Simulation summary

Crystal & Symmetry & System & experiment & Method & Remark & Highest zone-center phonon [cm⁻¹] \\
\hline
ruthenium diselenide & Pa-3, No. 205 & - & - & DFT-PBEsol & without LO-TO splitting & 283 \\
Ti3HfCN3 & P4mm, No. 99 & - & - & SevenNet-0 (machine-learned potential) & without LO-TO splitting & 604 \\
NiAs-type scandium monotelluride & P63/mmc, No. 194 & +2.4% uniaxial strain along [0001], other dimensions held & - & DFT (r2SCAN) & without LO-TO splitting & 197 \\
1T-palladium ditelluride & - & +2.4% biaxial strain in the (0001) plane & - & DFT (r2SCAN) & without LO-TO splitting & 168 \\
vacancy-ordered double perovskite rubidium hexachlorotitanate & - & - & - & DFT-PBEsol & without LO-TO splitting & 330 \\
wollastonite-1A (calcium metasilicate) & - & - & - & DFT (r2SCAN) & without LO-TO splitting & 1071 \\
CsLu(CO3)2 & R-3m, No. 166 & - & - & hybrid DFT (HSE06) & without LO-TO splitting & 1475 \\
2H-zinc sulfide & - & +0.75% biaxial strain in the (0001) plane & unstrained ZnS (F-43m): highest zone-centre phonon 277 cm⁻¹ (Raman scattering at room temperature) & DFT-PBEsol & without LO-TO splitting & 336 \\
Lu3CuSiS7 & P63, No. 173 & - & - & DFT (r2SCAN) & without LO-TO splitting & 545 \\
CsCl-type ruthenium monosilicide & - & - & - & PET-OMAD-S (machine-learned potential) & without LO-TO splitting & 241 \\
PdAuSnSb & P3m1, No. 156 & - & - & DFT (r2SCAN) & without LO-TO splitting & 179 \\
zinc-blende aluminum antimonide & - & - & highest zone-centre phonon 319 cm⁻¹ (infrared reststrahlen reflectivity) & DFT (LDA) & without LO-TO splitting & 316 \\
GaYN2 & P-4m2, No. 115 & - & - & DFT-PBEsol & without LO-TO splitting & 601 \\
rock-salt potassium bromide & Fm-3m, No. 225 & at 6 GPa & KBr (Fm-3m): highest zone-centre phonon 115 cm⁻¹ (film, far-infrared transmission) & DFT-PBE & without LO-TO splitting & 169 \\
rock-salt sodium chloride & Fm-3m, No. 225 & - & NaCl (Fm-3m): highest zone-centre phonon 164 cm⁻¹ (film, far-infrared transmission) & PET-OMAD-S (machine-learned potential) & without LO-TO splitting & 166 \\
NaCl-type rubidium iodide & - & - & RbI (Fm-3m): highest zone-centre phonon 76 cm⁻¹ (film, far-infrared transmission) & DFT (LDA) & without LO-TO splitting & 86 \\